DFT (PBEsol) run on ordered GaAs0.75P0.25 (Cm, monoclinic) finished: calculated bandgap energy = 0.70 eV [measured: GaAs0.75P0.25 (alloy, F-43m): band gap 1.72 eV (film, photoluminescence)]
r2SCAN meta-GGA run on Mg8RuGa2 (C2/m) finished: calculated bandgap energy = 0.00 eV
r2SCAN meta-GGA run on Sr2Mn2CP2 (C2/m) finished: calculated bandgap energy = 0.00 eV
HSE06 hybrid DFT run on YPtP2 (I-4m2) finished: calculated bandgap energy = 0.00 eV
HSE06 hybrid DFT run on strontium yttrium fluoride (SrY2F8) (C2, monoclinic) finished: calculated bandgap energy = 8.94 eV
GW (G₀W₀@r2SCAN) run on Sn2Ge5Se3Te4 (Cm, monoclinic), (100)-plane biaxial strain: +1% (remark: doubtful: the gap is so narrow that the bands may be crossed or inverted) finished: calculated bandgap energy = 0.04 eV
GLLB-SC run on GaAl2Sb3 (Imm2) finished: calculated bandgap energy = 1.31 eV
HSE06 hybrid DFT run on lithium silver iodide (LiAgI2) (P3m1, trigonal) finished: calculated bandgap energy = 3.34 eV
r2SCAN meta-GGA run on NaTlCeF6 (P-31c) finished: calculated bandgap energy = 2.07 eV
HSE06 hybrid DFT run on X2-Sc2SiO5 finished: calculated bandgap energy = 6.43 eV
HSE06 hybrid DFT run on rhodium tantalum oxide (RhTaO4) (Cmmm, orthorhombic) finished: calculated bandgap energy = 1.21 eV
WC run on silver indium sulfide (AgInS2) (P3m1, trigonal), fixed AgInSe2 cell finished: calculated bandgap energy = 0.00 eV [measured: unstrained AgInS2 (phase not stated): band gap 1.9 eV (300 K, thermal gap)]